Simulation summary

SnSi3 [P-4m2] by PW91 => mean atomic volume 24 Å3/atom
YVO4 [I41/amd] by DFT-r2SCAN (remark: without LO-TO splitting) => ω_max(Γ) 914 cm^-1; vs experiment: highest zone-centre phonon 891.1 cm⁻¹ (Raman)
orthorhombic Cu2Te2I [Immm] by r2SCAN+rVV10 => hyperbolic bandwidth 1.75 eV, CIE 1976 a,b chroma 17, lightness L* 70, a* (CIE 1976 L*a*b*) -6, b* component in CIE L*a*b* color space 16, minimum plasma energy over polarizations 0.71 eV
tetragonal CaFeSiB3 [I4/mmm] by DFT-r2SCAN => formation energy per atom -0.4 eV atom⁻¹
rhombohedral Sb2Se2S [R-3m] by r2SCAN+rVV10 => exfoliation energy per unit area 19.2 meV/Å²
In2Ga2SSe3 [Cm], sheet, 2 layers by PBE+D3 (remark: doubtful) => surface ionization potential 5.9 eV
InGaN2 [P-4m2] by HSE06@PBE => calculated Eg 1.3 eV; vs experiment: In0.5Ga0.5N (alloy, wurtzite, P63mc): band gap 1.75 eV (film, 295 K, optical absorption)
CuFeCl4 [P-42c] by DFT-PBE => crystallographic density Dx 2.66 g/cc, ΔE vs. competing phases -94 meV atom⁻¹, atomization energy per atom 3.12 eV atom⁻¹
gypsum (CaSO4·2H2O) by DFT-r2SCAN => electronic part of the relative permittivity at the r²SCAN level 2.41
cubic K3AsS4 (potassium tetrathioarsenate) [I-43m] by PBEsol, harmonic => softest optical mode frequency at q = 0 in GGA-PBEsol (negative if unstable) 65 cm^-1, PBEsol wavenumber of the highest mode at q = 0 with no LO-TO correction 378 cm^-1, lowest cell-doubling zone-boundary phonon frequency from PBEsol (imaginary frequencies given as negative) -42 cm^-1, most negative imaginary-mode wavenumber calculated with the PBEsol functional (0 if none) -42 cm^-1, maximum phonon frequency (PBEsol) 400 cm^-1
orthorhombic CsSrBr3 (cesium strontium bromide) [Pnma] by r2SCAN+rVV10 => crystallographic density Dx 3.84 g/cc, atomization energy per atom 3.72 eV atom⁻¹
trigonal calcium zinc antimonide CaZn2Sb2 [P-3m1], under 6 GPa pressure by DFT-PBEsol (remark: without LO-TO splitting) => ω_max(Γ) 213 cm^-1